First-principles data

According to PBEsol, Hf2N6NbV3 (P-6m2) has a ΔHf of -1.3 eV per atom.
According to r2SCAN, TlPS2Se2 (C2) has a cell volume per atom of 28 Å^3/atom.
At the r2SCAN with spin–orbit coupling level, p-type transport in BaPt2S3 (P41212) (remark: The undoped crystal's own electrons and holes change the coefficient by 10 μV/K or more up to 10¹⁸ per cm³ at 900 K, and the second set's often at heavier doping and lower temperature too. Those values hang on the gap, and on giving electrons and holes the same relaxation time. r2SCAN usually makes a gap too narrow) shows a peak τ-scaled power factor σS²/τ at room temperature under the constraint abs(S) ≥ 100 μV K⁻¹ of 4.8 ×10¹⁰ W/(m K² s).
According to r2SCAN+rVV10, the I2La2N (11-26) surface (R-3m) has a surface formation energy of 0.3 J m⁻².
According to LAK, Ge8PbSi3 (P3m1) ([1-100], [11-20] shear strain component = +2.25%) has an E_strained − E_unstrained of 2.041 meV/atom and a σ_shear of 1.169 GPa.
At the r2SCAN level, GaRhSrZn2 (P4/mmm) shows a ρλ along the worst axis of 30.2 ×10⁻¹⁶ Ω m².
At the r2SCAN level, Ca2MgO6Ru (P21/c) (for T = 600 K) shows a κL ∥ a (within one 100 nm grain) of 2.3 W m-1 K-1, a grain-interior phonon thermal conductivity parallel to b at 100 nm grain size of 2.3 W m-1 K-1 and a c-axis lattice thermal conductivity of a single 100 nm grain of 2.6 W m-1 K-1.
According to HSE06 with spin–orbit coupling, electrons in AgCu2NbSe4 (P-42m) has a Seebeck coefficient α for a doping density of 1e+18/cm³ at room temperature of -503 μV/K, a Seebeck coefficient α for a doping density of 1e+19/cm³ at room temperature of -307 μV/K, a Seebeck coefficient α for a doping density of 1e+20/cm³ at room temperature of -134 μV/K and a Seebeck coefficient α for a doping density of 1e+21/cm³ at room temperature of -71 μV/K.
At the r2SCAN level, V2O5 (Pbam) shows a CBM effective mass of 1.20 mₑ.
At the HSE06 with spin–orbit coupling level, conduction electrons in Bi2Pd3S2 (C2/m) shows a peak thermoelectric power factor per relaxation time at room temperature of 0.45 ×10¹⁰ W/(m K² s), a peak thermoelectric power factor per relaxation time at 600 K of 1.5 ×10¹⁰ W/(m K² s) and a peak thermoelectric power factor per relaxation time at 900 K of 2.6 ×10¹⁰ W/(m K² s).
According to HSE06, Ag3F8Fe (P1) has a calculated minimum vertical gap between the valence and conduction bands of 1.07 eV.
At the vdW-DF2 level, LuN (Fm-3m) shows a ΔHf of -1.8 eV per atom. In the lab, it shows a formation enthalpy of -72.2 kcal/mol, or -1.57 eV/atom (NaCl type).
At the r2SCAN+rVV10 level, KPu2S3 (P63/mmc) shows a calculated band gap Eg of 0.0 eV.
According to r2SCAN+U, FeH6O12P3 (R-3c) has a maximum spin moment within an atomic sphere of 4.10 μB, a splitting between spin-up and spin-down bands averaged over the top 1 eV of filled states of 0.003 eV, a splitting between spin-up and spin-down bands averaged over the bottom 1 eV of empty states of 0.00 eV and a total energy of the lowest non-AM ordering minus that of the lowest AM ordering of 8.2 meV per magnetic atom.
At the r2SCAN level, Ag6Mg5Sn (Cmmm) shows a wavelength of the reflectance dip of 580 nm and a reflectance at the dip of 68 %.
At the PET-OMAD-S (machine-learned potential) level, the Si(Ga) defect (4-fold site) in AgAl4Ca2Ga3 (C222) (substituted fraction x = 1/9) shows a substitution energy E_sub of 0.3 eV.
At the r2SCAN level, CLa2N2O4Si (P-1) shows a lanthanum 5d occupation number per atom of 1.1, a La 5d-band center vs. VBM (occupied states) of -3.53 eV, a lanthanum 4f occupation number per atom of 0.2, a La 4f-band center vs. VBM (occupied states) of -2.45 eV, a silicon 3p occupation number per atom of 0.8 and a Si 3p-band center vs. VBM (occupied states) of -4.57 eV.
At the r2SCAN level, Ruddlesden–Popper Ag2La2O10Ti3 shows a dominant Raman mode frequency of 262 cm^-1, a percentage share of the strongest Raman line in the spectrum's area of 31, a Raman scattering efficiency of the most intense mode of 670 ×10⁻⁹ per cm per sr, a combined scattering efficiency of all Raman-active modes of 2200 ×10⁻⁹ per cm per sr and a mean ε∞ of 5.57.
According to r2SCAN+rVV10, the Br6CsMnY (11-20) surface (P312) (7.0 Å thick) has a surface ionization energy of 7.0 eV.
At the HSE06 level, AuNi5Pt4 (P4/mmm) (spin-unpolarized) shows a calculated band gap Eg of 0.0 eV.
According to r2SCAN+rVV10 with HSE06 band edges, I4/mmm Mn2Au(001) on R-3c FeBO3(10-14) (remark: this method failed a lab check: a barrier's change between two metals on one substrate) has an electron injection barrier of 1.01 eV and a hole injection barrier of 2.73 eV.
At the r2SCAN level, I4Na2Pb (Imma) (ordered, space group Imma, 62% unlike pairs) shows a CBM effective mass of 0.21 mₑ.
At the r2SCAN level, HfNbPd (P4/nmm) shows a bare Drude plasma energy of 4.28 eV, a minimum unscreened ħω_p over polarizations of 4.02 eV, a lowest plasmon energy ħω_pl of 11.14 eV, a quasi-static Q_LSPR (−ε1/ε2) at 633 nm of 0.01, a solar absorptance αs (opaque) of 41 % and a visible light transmittance of a 10 nm film of 23 %.
According to r2SCAN, BaLi2O7P2 (C2/c) has a cell volume per atom of 12 Å^3/atom. In the lab, it shows a volume of 12.82 Å³/atom (293 K, diffraction).
At the r2SCAN level, CaMgSi2P4 (I-4) shows an electron–LO-phonon coupling constant αe of 0.675, a binding energy of the electron polaron of 24 meV, a polaron-renormalized electron effective mass of 0.57 mₑ, a hole Fröhlich parameter αh of 0.698, a stabilisation energy of the hole polaron of 26 meV and an effective mass of the hole polaron of 0.63 mₑ.
According to r2SCAN+U, NiV2O6 (P42/mnm) has a ΔHf of -2.0 eV per atom.
According to r2SCAN, La2O2S3Sr2 (C2/m) has a total (electronic + ionic) dielectric constant of 12.
At the LDA level, the neutral V(In) defect (site 2 of 4) in ordered In0.875Ga0.125P0.5As0.5 (Pmm2) (32-atom supercell) shows a calculated HOMO-LUMO gap of 0.000 eV.
According to r2SCAN+rVV10, ReClF3 (P-1) has an avg. Bader vol. (Re) of 12.1 Å3, an avg. Bader vol. (Cl) of 28.5 Å3 and an avg. Bader vol. (F) of 14.5 Å3.
According to HSE06, the V(Mg) defect in Mg6O8Ti (Fm-3m) has a double donor level (2+/+) below Ec of 5.16 eV, a transition level (+/-) above Ev of 1.01 eV, a transition level (+/-) below Ec of 4.46 eV, a double acceptor level (-/2-) above Ev of 1.20 eV and a double acceptor level (-/2-) below Ec of 4.27 eV.
According to r2SCAN, Ag2Ga6Al (P-6m2) has a C_abs/V of a small sphere in water (400–700 nm) of 2.5 μm²/μm³ and a C_abs/V of a small sphere in water (700–1350 nm) of 0.67 μm²/μm³.
At the r2SCAN level, BCuRh (Fdd2) shows a 450 nm reflectance of 48 %, a 550 nm reflectance of 50 %, a 633 nm reflectance of 50 % and a 650 nm reflectance of 50 %.